Computed values

Task: estimate the RPBE result for Sc2In [P63/mmc].
Answer: electronic density of states near the Fermi level (within about 0.2 eV) 1.401 states/eV per atom

Task: estimate the GGA-PBE result for the (100) surface plane of AgCu2Sn [Pmn21] (4.4 Å thick).
Answer: electronic density of states near the Fermi level (within about 0.2 eV) 0.418 states/eV per atom

Q: What does r²SCAN give for AuGa2 [Fm-3m]?
A: The electronic density of states near the Fermi level (within about 0.2 eV) is 0.293 states/eV per atom and the mean Fermi velocity ⟨v_F⟩ is 11.62 10⁵ m/s.

Q: What does LDA give for Au2CuIn [P3m1] (using the Au2AgIn cell parameters) (remark: doubtful)?
A: The electronic density of states near the Fermi level (within about 0.2 eV) is 0.262 states/eV per atom.

Task: estimate the r²SCAN result for NaTl-type LiZn [Fd-3m].
Answer: electronic density of states near the Fermi level (within about 0.2 eV) 0.288 states/eV per atom, mean Fermi velocity ⟨v_F⟩ 10.75 10⁵ m/s, direction-averaged Drude plasma frequency 8.158 eV and directionally averaged resistivity–mean free path product 8.374 10⁻¹⁶ Ω m²

Measurements on unstrained Li (Im-3m) find a plasma energy of 6.4 eV (Drude fit to optical data).
Q: What does LDA give for Sm-type Li (strained +2.25% in shear between [11-20] and [0001])?
A: The electronic density of states near the Fermi level (within about 0.2 eV) is 0.488 states/eV per atom, the mean Fermi velocity ⟨v_F⟩ is 7.610 10⁵ m/s, the direction-averaged Drude plasma frequency is 6.626 eV, the directionally averaged resistivity–mean free path product is 9.216 10⁻¹⁶ Ω m², the strain energy is 0.221 meV atom⁻¹ and the shear stress is 0.151 GPa.

Task: estimate the WC result for AgAl3 [I4/mmm].
Answer: electronic density of states near the Fermi level (within about 0.2 eV) 0.328 states/eV per atom and mean Fermi velocity ⟨v_F⟩ 13.35 10⁵ m/s

Q: What does vdW-DF-C09 give for WP [P-6m2]?
A: The electronic density of states near the Fermi level (within about 0.2 eV) is 0.378 states/eV per atom and the mean Fermi velocity ⟨v_F⟩ is 6.876 10⁵ m/s.